DFT results

Ag₃GaAl₄ in R3̄m; r²SCAN, from the Fermi surface; directionally averaged Drude plasma energy 7.34 eV
Ta3Mo8N18 in Amm2; r²SCAN; theoretical density 8.35 g cm⁻³; signed distance to the hull of all other phases (positive above) 63 meV atom⁻¹; atomization energy per atom 6.02 eV atom⁻¹; DOS(EF) 0.24 per eV per atom
vacancy-ordered double perovskite rubidium hexachlorostannate(IV) in Fm3̄m, +2% strain applied along the [001] axis; RS-DDH; calculated minimum direct energy gap 5.460 eV [experiment: unstrained Rb2SnCl6 (Fm-3m): optical gap = 4.42 eV (powder, diffuse reflectance)]
BaCuScSe₃ in Cmcm; r²SCAN shifted to the HSE06 gap; calculated excess of the optical onset over the energy gap 0.70 eV; photon energy hν at the 10 per micron onset of direct absorption 2.87 eV; absorption coefficient at 589 nm from direct transitions 0.83 per μm; η_max of an ideal 0.5 μm thick solar cell (direct transitions only) 16.0 %
Fe₄S₃ in R3c, compare: mixture; BEEF-vdW; formation energy calculated with the BEEF-vdW functional -0.277 eV atom⁻¹; BEEF-vdW ensemble standard deviation of the formation energy 0.110 eV atom⁻¹; spread in the energy relative to the mixture of competing phases 54 meV atom⁻¹; fraction of the ensemble in which it is lower in energy than the mixture of competing phases 3 %
Ba₃Cr₂SbO₉ in Ama2; r²SCAN+U shifted to the HSE06 gap; calculated excess of the optical onset over the energy gap 0.05 eV; photon energy hν at the 10 per micron onset of direct absorption 1.17 eV; absorption coefficient at 589 nm from direct transitions 1.9 per μm; η_max of an ideal 0.5 μm thick solar cell (direct transitions only) 28.8 %
Ta₅W₃ in Cmmm; HSEsol; DOS near EF (about ±0.2 eV) 0.795 states/eV per atom
Ca2IrCuAl in Imm2; r²SCAN; dNN(Ir–Al) 2.45 Å; dNN(Cu–Al) 2.57 Å; dNN(Ca–Cu) 3.04 Å
Fr₂Li₂P₂Se₆ in C2/m; r²SCAN+rVV10; energy above the convex hull 12 meV atom⁻¹; theoretical density 4.52 g cm⁻³; formation energy per atom including spin-orbit coupling -0.893 eV atom⁻¹
SrNiC₂ in Amm2, conduction electrons; HSE06 with spin–orbit coupling; Seebeck coefficient (1e+18 cm⁻³ doping, 900 K) -12 μV K⁻¹; Seebeck coefficient (1e+19 cm⁻³ doping, 900 K) -223 μV K⁻¹; Seebeck coefficient (1e+20 cm⁻³ doping, 900 K) -312 μV K⁻¹; Seebeck coefficient (1e+21 cm⁻³ doping, 900 K) -140 μV K⁻¹
BaSrTeSe in R3m; r²SCAN+rVV10; V/N 36 Å³/atom
ScAlTe₃ in Ama2; r²SCAN (remark: signs depend on the cell's orientation); second harmonic generation (SHG) coefficient d33 -30.2 pm/V; second harmonic generation (SHG) coefficient d31 17.8 pm/V; second harmonic generation (SHG) coefficient d32 -0.12 pm/V
ScFe₂Si₂ in Pbcm, at a temperature of 300 K; r²SCAN; 50% quantile of the κL-weighted phonon frequency distribution for a 100 nm grain size 136 cm^-1; 90% quantile of the κL-weighted phonon frequency distribution for a 100 nm grain size 258 cm^-1
Zn2GeSiP4 in I-4; r²SCAN; hole polaron binding energy (Fröhlich model) 8 meV; binding energy Eb of the Frohlich electron polaron 9 meV
MgGe₂O₅ in C2/c, (110) facet, O-terminated, with MgGeO beneath; r²SCAN; surface energy γ 1.3 J/m2
MgZnTe2 in P-4m2; r²SCAN+rVV10; in-plane (ab) hole effective mass 0.67 m0; hole eff. mass (c direction) 0.76 m0
BaHoIO6 in P312; r²SCAN; electron density-of-states effective mass 0.60 m0; CB effective density of states at 300 K 1.2e+19 cm^-3; E_CB2 − E_CB1 3.77 eV
BaTeS₃ in Pnma, chlorine-on-sulfur substitution, Wyck. 4c, x/a = 0.13, y/b = 0.25, z/c = 0.56; HSE; (0/+) CTL above the VBM 1.46 eV; (0/+) CTL below the CBM 1.22 eV; (−/0) CTL above the VBM 1.65 eV; (−/0) CTL below the CBM 1.04 eV
Sr4AsP2 in I-42d; HSE; calculated energy gap 0.0 eV
TlGdW₂O₈ in P3̄m1; r²SCAN; m(Gd) 6.86 μ_B
Mn₂Ni₃Zn in P4/mmm; r²SCAN; Vzz at the Mn nucleus 0.75 ×10²¹ V/m²; η of the EFG at Mn 0.00; magnitude of the Mn quadrupole coupling constant 6.01 MHz; highest nuclear quadrupole resonance frequency of manganese 1.80 MHz; Vzz at the Zn nucleus -1.26 ×10²¹ V/m²; η of the EFG at Zn 0.00
ScNi₆Si₆ in P6/mmm; r²SCAN; average interband dielectric loss factor ε″ over the 800–2500 nm band 32
monoclinic yttrium oxytungstate; r²SCAN (remark: without LO-TO splitting); highest Γ-point phonon frequency 837 cm^-1
PaRhIn5 in P4/mmm; r²SCAN; n(Pa 6d) per atom summed over filled states 3.3; centre of gravity of the occupied Pa 6d states with respect to the Fermi energy -2.76 eV; n(Pa 5f) per atom summed over filled states 1.7; centre of gravity of the occupied Pa 5f states with respect to the Fermi energy -0.54 eV; n(Rh 4d) per atom summed over filled states 8.4; centre of gravity of the occupied Rh 4d states with respect to the Fermi energy -2.47 eV
Ag₂CuAl₃ in P3m1; r²SCAN; V/N 16 Å³/atom
NiZrSnSe3 in Cmcm; r²SCAN+rVV10; nickel 3d density of states at the Fermi energy per eV per nickel atom 0.13; zirconium 4d density of states at the Fermi energy per eV per zirconium atom 0.29; tin 5s density of states at the Fermi energy per eV per tin atom 0.002; tin 5p density of states at the Fermi energy per eV per tin atom 0.007; selenium 4p density of states at the Fermi energy per eV per selenium atom 0.067
AgGaSe2 in Fdd2; HSE; calculated energy gap 1.4 eV [experiment: AgGaSe2 (chalcopyrite, I-42d): band gap = 1.85 eV]
HgIn₄Sb₄S in R3m; GGA-PBEsol; wavenumber of the lowest-lying optical phonon at the Brillouin zone centre (negative if imaginary) 16.51 cm^-1
Fm-3m LiCl(100) on P42/mnm GeO2(100); r²SCAN+rVV10 with HSE06 band edges; ΔEv (film relative to the substrate) 1.80 eV; ΔEc (film relative to the substrate) 5.95 eV
Cs₂YbFe(CN)₆ in Fm3̄m; r²SCAN; average Bader charge of Cs 0.92 e; average Bader charge of Yb 1.79 e; average Bader charge of Fe 1.05 e; average Bader charge of C 0.81 e; average Bader charge of N -1.59 e
Ca4IrO6 in R-3c; r²SCAN (remark: may be too low, without LO-TO splitting); maximum phonon frequency 645 cm^-1
2H-tungsten(IV) sulfide in P6₃/mmc, tantalum–oxygen defect pair (Ta_W–O_S); HSE; pair binding energy for EF at the VBM (isolated defects minus complex) 0.23 eV; pair binding energy for EF at midgap (isolated defects minus complex) 0.23 eV; pair binding energy for EF at the CBM (isolated defects minus complex) 0.23 eV; pair binding energy for neutral pair from neutral constituents (isolated defects minus complex) 0.23 eV